First-principles data

tetragonal Mg4As2O (space group I4/mmm, No. 139) by DFT (r2SCAN) → cell volume per atom 16 A^3/atom
A15 Mo3Ga by DFT (r2SCAN) → cell volume per atom 15 A^3/atom [observed: volume 15.06 Å³/atom (40 K, diffraction)]
hexagonal LaFe5 (space group P6/mmm, No. 191) by DFT (r2SCAN) → cell volume per atom 16 A^3/atom
cubic RhSn2 (space group Fm-3m, No. 225) by DFT-PBEsol → cell volume per atom 21 A^3/atom [observed: RhSn2 (I4/mcm): volume 19.37 Å³/atom (diffraction)]
MgCd4O5 (space group I-4) by hybrid DFT (HSE06) → cell volume per atom 15 A^3/atom
cubic Cs2RbCoO6 (space group Fm-3m, No. 225) by rev-vdW-DF2 → cell volume per atom 19 A^3/atom
hexagonal Mg2ZnBN3 (space group P63/mmc, No. 194) by DFT (r2SCAN) → cell volume per atom 12 A^3/atom
orthorhombic ordered CaPdAl2Si0.5Ge0.5 (space group Amm2, No. 38) by hybrid DFT (HSE06) → cell volume per atom 19 A^3/atom
monoclinic ordered Rb0.5Cs0.5ZnAs0.75P0.25 (space group Cm, No. 8) by DFT (r2SCAN) → cell volume per atom 29 A^3/atom
triclinic C2H4CdN8O2 (space group P-1, No. 2) by r2SCAN+rVV10 → cell volume per atom 10 A^3/atom [observed: volume 10.34 Å³/atom (153 K, diffraction)]
monoclinic LaMoN3 (space group P21/m, No. 11) by DFT (r2SCAN) → cell volume per atom 17 A^3/atom
Na2TlCdF8 (space group Pmmm) by DFT (r2SCAN) → cell volume per atom 13 A^3/atom